ZnO (zinc oxide)
functional: DFT-PBEsol
volume per atom: 11.8 A^3/atom
observed: volume = 11.90 Å³/atom (293 K, diffraction)

PdEuKO3 (C2/m, no. 12)
functional: DFT-r2SCAN
density: 6.28 g cm⁻³
energy relative to competing phases: -4 meV per atom
E_coh per atom: 4.55 eV per atom

LiCuF2 (R-3m)
functional: r²SCAN+rVV10
density: 4.44 g cm⁻³
energy relative to competing phases: 58 meV per atom
E_coh per atom: 4.12 eV per atom

Li2K2SiO4 (P-1, no. 2)
functional: DFT-r2SCAN
density: 2.59 g cm⁻³
energy relative to competing phases: -2 meV per atom
E_coh per atom: 4.74 eV per atom

ZrMg4Cu3O12 (Im-3, no. 204)
functional: DFT-r2SCAN
volume per atom: 9.9 A^3/atom

hexagonal lanthanum chloride
functional: DFT-PBE
calculated direct band gap: 4.015 eV
observed: optical gap = 6.53 eV (10 K, luminescence excitation spectrum)

SnBrF (P21, no. 4)
functional: r²SCAN+rVV10
frequency of the lowest-lying optic mode at the zone centre: 50 cm⁻¹
highest zone-centre phonon wavenumber with the longitudinal-optical (LO) correction: 422 cm⁻¹
minimum principal static dielectric constant ε_s,min: 12.73

orthorhombic tridymite (silica) (C2221, no. 20)
functional: rigid-ion Morse (force field)
volume per atom: 15.2 A^3/atom
observed: volume = 15.08 Å³/atom (diffraction)

LuHS2 (P21/m, no. 11)
functional: DFT-r2SCAN
magnetization M: 0.00 μB/atom

CuZrGe (Pnma, no. 62)
functional: r²SCAN, for the best-conducting or the mean polarisation
remark: above a zero of ε1 at 0.72 eV that is too damped to count
lowest plasmon resonance energy (max-conductivity or avg. polarization): 17.35 eV

CaCsAs (P63/mmc, no. 194)
functional: r²SCAN+rVV10
magnetization M: 0.00 μB/atom

Sn2CuCo (11-20) surface (P-3m1, no. 164), 8.0 Å film
functional: DFT-PBEsol
mean nearest-neighbour distance: 2.514 Å
z_max − z_min of the slab's atomic positions: 5.943 Å
closest atom–atom distance: 2.509 Å